Ga₂InSb₃ (Cc) was studied in r2SCAN+rVV10 and r2SCAN, where its elastic stiffness C11 equals 97.6 GPa, its elastic stiffness C12 equals 33.1 GPa, its elastic stiffness C13 equals 26.5 GPa, its elastic stiffness C22 equals 98.1 GPa, its elastic stiffness C23 equals 26.6 GPa and its elastic stiffness C33 equals 103 GPa.
Within DFT (r2SCAN), K2AgTlI4 (P2/m) is found to have a crystallographic density D_x of 4.607 g cm⁻³, an average nearest-neighbor distance of 3.243 Å, a lattice parameter along the a axis of 8.260 Å, a lattice parameter b of 4.919 Å, a lattice constant c of 8.440 Å and a conventional unit cell angle β of 109.3 °.
Within DFT (r2SCAN), AlMgNO (Pca2₁) is found to have a bulk/shear modulus ratio of 1.93, a longitudinal wave velocity of 9.47 km/s, a S-wave velocity V_S of 5.24 km/s, an average elastic wave velocity v_m of 5.84 km/s, a θ_Debye of 780 K and a κ_L,min of 2.2 W/m·K.
Ag₂BiGaS₄ (Pmn2₁) was studied in DFT (r2SCAN), where its elastic stiffness C44 equals 6.4 GPa, its elastic stiffness C55 equals 14.1 GPa and its elastic stiffness C66 equals 13.3 GPa.
a SnSe₂/BiOBr van der Waals heterostructure was studied in HSE06 with r2SCAN's spin-orbit shift, where its theoretical band gap E_g of BiOBr equals 3.08 eV and its theoretical band gap E_g of SnSe₂ equals 1.45 eV.
Within DFT (r2SCAN), non-crystalline Fe₀.₇₂Zr₀.₁₃P₀.₀₉Co₀.₀₆ (remark: a learned potential made the glass) is found to have a mass density ρ_m of 7.30 g cm⁻³.
AuLi₅O₄ (C2/m) was studied in DFT (r2SCAN), where its elastic stiffness C44 equals 54.2 GPa, its elastic stiffness C55 equals 71.9 GPa, its elastic stiffness C66 equals 39.6 GPa, its elastic stiffness C15 equals 14.9 GPa, its elastic stiffness C25 equals 6.5 GPa and its elastic stiffness C35 equals 29.1 GPa.
low quartz (silica) (external pressure of 4.5 GPa) was studied in PET-OMAD-S (machine-learned potential), where its volume per atom equals 11.6 Å3/atom. When SiO2 (P3221) at ambient pressure is measured, the volume is 12.54 Å³/atom (diffraction).
K₂MnS₈Zr₃ (R3m) was studied in hybrid DFT (HSE06), where its theoretical band-gap energy equals 1.61 eV.
Within r2SCAN + SOC, CoGaLaZn₂ (P4/mmm) is found to have a spin magnetization of 0.11 T.
Al₂CaO₆Te (C2/c) was studied in DFT (r2SCAN), where its bulk modulus (K) equals 55.0 GPa.
Within r2SCAN shifted to the HSE06 gap, potassium tetracyanopalladate(II) (P2₁/c) is found to have a direct absorption onset at α = 1 μm⁻¹ of 5.47 eV, a theoretical excess of the optical onset over the energy gap of 0.00 eV, a direct absorption onset at α = 10 μm⁻¹ of 5.53 eV, an optical absorption coefficient for vertical transitions at a wavelength of 589 nm of 0.00 per μm and a limiting efficiency of a 0.5-micrometre-thick solar cell based on the direct absorption spectrum of 0.0 %.
A magnesium-for-copper substitution in CuLiO (I4/mmm) (defect formation energy minimized over growth conditions) was studied in r2SCAN with HSE06 band edges, where its formation energy with the Fermi level at midgap equals 2.82 eV.
Within r2SCAN+rVV10 with HSE06 band edges, a silicon-for-nitrogen substitution in C₂H₉BKN (P2₁/c) is found to have a number of unpaired electrons in the +1 charge state of 0.00, a number of unpaired electrons in the 0 charge state of 1 and a number of unpaired electrons in the -1 charge state of 0.00.
O₇TiV₂ (Pa3̄) was studied in DFT (r2SCAN), where its static relative permittivity equals 44.6.
Within r2SCAN+rVV10, AgBr₆Hg₂ (C2/c) is found to have a theoretical band-gap energy of 0.37 eV.
A chemically disordered alloy of HfSe₁.₅₁₉S₀.₄₈₁ (P3̄m1) was studied in hybrid DFT (HSE06), where its band gap from the valence band maximum to the conduction band edge at M equals 1.45 eV and its conduction band edge near k = (0, 0.29, 0.26) relative to the VBM equals 1.67 eV.
PdCoO₂(011̄2) (R3̄m) on an YInO₃(112̄0) (P6₃cm) substrate was studied in r2SCAN+rVV10, where its minimum distance across the interface d_min equals 2.02 Å and its dipole potential step across the interface equals 1.02 eV.
Within r2SCAN+rVV10, Ba2TeSe (P4/mmm) is found to have a compression modulus of 36 GPa.
Within r2SCAN+rVV10, C₈H₄ClN₂OTl (012) (P2₁/c) (outermost layer H, subsurface 2 H (out of TlH₂), Tl (out of TlH₂) and C) is found to have a position of filled surface states above the valence band edge of 0.17 eV, an E_CBM − E_SS (lowest unoccupied surface state) of 0.31 eV and an isotropic surface stress f (tensile positive) of 0.0 N/m.
Au₈Mg₂Sc (C2/m) was studied in DFT (r2SCAN), where its R(450 nm) equals 55 %, its R(550 nm) equals 64 %, its R(633 nm) equals 69 % and its R(650 nm) equals 69 %.
Nb₂O₉V₄ (P3c1) was studied in r2SCAN+U with independent particles and r2SCAN+U's gap, where its spread in the absorption edge across light polarizations equals 0.05 eV, its IPA optical dielectric constant equals 10.82, its α(589 nm) equals 37.97 per μm and its theoretical maximum solar cell efficiency for a film 30 nm thick equals 10.1 %.
Within DFT (r2SCAN), Ca2Sc4Bi3O2 (I4/mmm) is found to have a volume-normalized absorption cross section of a small nanosphere in water (400–700 nm) of 9.0 μm²/μm³ and a volume-normalized absorption cross section of a small nanosphere in water (700–1350 nm) of 9.5 μm²/μm³.
Within hybrid DFT (HSE06), U(BH4)4 (Cmcm) is found to have a theoretical band-gap energy of 3.05 eV.